Within r2SCAN+U+rVV10, K3Mo2Cl9 in P63/m (remark: without LO-TO splitting) is found to have a maximum zone-center phonon frequency (no LO-TO splitting) of 349 1/cm.

Within r2SCAN, Be1 Cr1 S7 Y3 in #173 (remark: without LO-TO splitting) is found to have a maximum zone-center phonon frequency (no LO-TO splitting) of 542 1/cm.

K2CdGeTe4 in I-42m was studied in MACE-MPA-0 (machine-learned potential) (remark: without LO-TO splitting), where its maximum zone-center phonon frequency (no LO-TO splitting) equals 194 1/cm.

Within PBEsol, SrMgAl4 in P6/mmm (remark: without LO-TO splitting) is found to have a maximum zone-center phonon frequency (no LO-TO splitting) of 323 1/cm.

Within r2SCAN, VSb2 in I4/mcm (remark: without LO-TO splitting) is found to have a maximum zone-center phonon frequency (no LO-TO splitting) of 237 1/cm.

Within r2SCAN+D4, rock-salt LiI (remark: without LO-TO splitting) is found to have a maximum zone-center phonon frequency (no LO-TO splitting) of 134 1/cm. Experiment gives LiI (Fm-3m) a highest zone-centre phonon of 144 cm⁻¹ (film, far-infrared transmission).

Fe1 Si1 W1 in #216 was studied in r2SCAN (remark: without LO-TO splitting), where its maximum zone-center phonon frequency (no LO-TO splitting) equals 371 1/cm.

Within HSE06, F6 Ga1 V1 in #148 (+1.5% biaxial strain in the (0001) plane) (remark: without LO-TO splitting) is found to have a maximum zone-center phonon frequency (no LO-TO splitting) of 670 1/cm.